Calculated properties

| Formula | Space group | Case | measured | Functional | Remark | Result |
|---|---|---|---|---|---|---|
| CrP2F | #63 | - | - | r²SCAN | - | mean Bader basin volume (Cr) 12.6 Å³; mean Bader basin volume (P) 18.9 Å³; mean Bader basin volume (F) 12.7 Å³ |
| ZnPr2BaS5 | #140 | - | - | r²SCAN | - | elastic constant (C11) 106 GPa; elastic constant (C12) 47.2 GPa; elastic constant (C13) 41.0 GPa; elastic constant (C33) 121 GPa; elastic constant (C44) 36.9 GPa; elastic constant (C66) 41.1 GPa |
| orthorhombic MnLaO3 | - | - | ordered moment = 3.7 μB (orthorhombic, for Mn, 4.2 K) | HSE06 | The relaxation evened out unequal bonds, which can close an insulator's gap, so this zero is probably false | sizes of the largest moments within atomic spheres (Mn) 3.51 μB |
| ordered In0.4Ga0.6As0.8Sb0.2 | #8 | - | - | r2SCAN+D3(BJ)-ATM | - | formation energy -0.35 eV per atom |
| NaClO4·2H2O | #2 | - | - | r2SCAN+rVV10 | - | energy above hull 32 meV/atom; cohesive energy 3.29 eV/atom; density 2.05 g/cm³ |
| ordered Mo0.25W0.75Te2 | #44 | +2% biaxial strain in the (010) plane | - | r2SCAN+rVV10 | doubtful | hole mass (harmonic mean over directions) 1.093 m_e |
| Ru6ThY2 | #15 | - | - | PBEsol | - | shear modulus 38 GPa; Young's modulus 107 GPa |
| chalcopyrite ZnGeP2 | - | negative charge carriers (e⁻) | - | PBEsol on HSE06 bands+SOC | The power factor isn't converged with the carriers' mesh of wavevectors | density of states mass of all valleys at 300 K 1.0 m_e; effective density of states at 300 K 2.5 ×10¹⁹ per cm³; modelled Seebeck coefficient at 1e18 per cm3 at 300 K -430 μV/K; modelled highest power factor at 300 K 36 μW/(cm K²); electronic permittivity 10.3; static permittivity 12.0 |
| ordered Sr0.5Ca0.5Y2O4 | #38 | -2.4% biaxial strain in the (001) plane | - | PBEsol | - | volume 13.8 Å³ per atom |
| Ra2Ca2Bi2S | I4/mmm | - | - | r2SCAN+rVV10 | - | hole mass (in the ab plane) 0.24 m_e; hole mass (along c) 1.4 m_e |
| NiSi | Pmmn | (110) surface, ending in NiSi over NiSi | NiSi (Pnma): work function = 4.84 eV (approximate value) | r²SCAN | - | work function 4.77 eV |
| Pu7AsBr12 | #148 | - | - | r2SCAN+U | - | field gradient Vzz (As) 0.17 ×10²¹ V/m²; field gradient's asymmetry (As) 0.00; quadrupole coupling size (As) 1.26 MHz; highest NQR line (As) 0.631 MHz |
| C2H30MgO18S2 | R-3 | - | - | r2SCAN+rVV10 | - | electron effective mass 0.57 electron masses |
| In3Pd12Mg | #123 | - | - | r²SCAN | - | resistivity times mean free path along worst axis 16.3 ×10⁻¹⁶ Ω m² |
| Fe2CoPt6 | Fmmm | - | - | r2SCAN+SOC | - | spin magnetisation 0.99 T |
| 1T-ZrS2 | P-3m1 | Cl on S's site, in the growth that favours it most | - | r2SCAN+rVV10 with HSE06 band edges | further charges may be stable | formation energy with Fermi level at valence band top (charge +1) -1.17 eV; formation energy with Fermi level at valence band top (charge 0) 0.49 eV |
| Ti2CO | #141 | - | - | PBEsol | - | formation energy -1.87 eV per atom |
| Ti2O3 | C2/m | - | Ti2O3 (R-3c): volume = 10.53 Å³/atom (diffraction) | r2SCAN+U | - | volume 9.8 Å³ per atom |
| Co5Ta4As5 | #82 | hydrogen interstitial defect | - | HSE06 | - | transition level above valence band (+1/-1) 1.55 eV; transition level below conduction band (+1/-1) 0.34 eV |
| IrSr2N | #123 | - | - | r2SCAN+rVV10 | - | elastic constant (C11) 103 GPa; elastic constant (C12) 23.3 GPa; elastic constant (C13) 20.5 GPa; elastic constant (C33) 369 GPa; elastic constant (C44) 10.9 GPa; elastic constant (C66) 26.6 GPa |
| Mg3In2Ga2 | C2/m | - | - | r²SCAN | - | interband ε2 (3 eV) 7.2; interband ε2 (5 eV) 1.4 |
| PbPt6Ta | #123 | - | - | PET-MAD-S 1.6 (machine-learned potential) | - | lowest optical phonon at the zone centre (negative if imaginary) 52.51 cm⁻¹ |
| Nb2Sr2O7 | #36 | holes in the valence band | - | HSE06+SOC | - | Seebeck coefficient at 300 K (doping 1e+18 per cm³) 694 μV/K; Seebeck coefficient at 300 K (doping 1e+19 per cm³) 496 μV/K; Seebeck coefficient at 300 K (doping 1e+20 per cm³) 298 μV/K; Seebeck coefficient at 300 K (doping 1e+21 per cm³) 107 μV/K |
| SrCsF3 | #221 | negative charge carriers (e⁻) | - | r2SCAN+SOC | - | Seebeck coefficient at 300 K (doping 1e+18 per cm³) -396 μV/K; Seebeck coefficient at 300 K (doping 1e+19 per cm³) -206 μV/K; Seebeck coefficient at 300 K (doping 1e+20 per cm³) -65 μV/K |